Computed values

With DFT-r2SCAN, we obtain for ZrZn3 in P63/mmc a field gradient Vzz (Zr) of 4.67 ×10²¹ V/m², a field gradient's asymmetry (Zr) of 0.05, a quadrupole coupling size (Zr) of 19.9 MHz, a highest NQR line (Zr) of 5.95 MHz, a field gradient Vzz (Zn) of 4.47 ×10²¹ V/m² and a field gradient's asymmetry (Zn) of 0.68. Calculations on rhombohedral potassium niobium oxide with DFT-r2SCAN yield a field gradient Vzz (K) of 0.04 ×10²¹ V/m², a field gradient's asymmetry (K) of 0.00, a quadrupole coupling size (K) of 0.058 MHz, a highest NQR line (K) of 0.029 MHz, a field gradient Vzz (Nb) of 2.08 ×10²¹ V/m² and a field gradient's asymmetry (Nb) of 0.00. In the lab, KNbO3 (Amm2) shows a field gradient asymmetry of 0.8 (for Nb). Calculations on ScNiB2 in Pnma with DFT-r2SCAN yield an absorption of a small sphere in water (400 to 700 nm) of 22 μm²/μm³ and an absorption of a small sphere in water (700 to 1350 nm) of 4.2 μm²/μm³. Calculations on FeNa₃O₃ in No. 14 with r2SCAN+U yield a mean Bader charge (Na) of 0.86 e, a mean Bader charge (Fe) of 1.69 e and a mean Bader charge (O) of -1.42 e.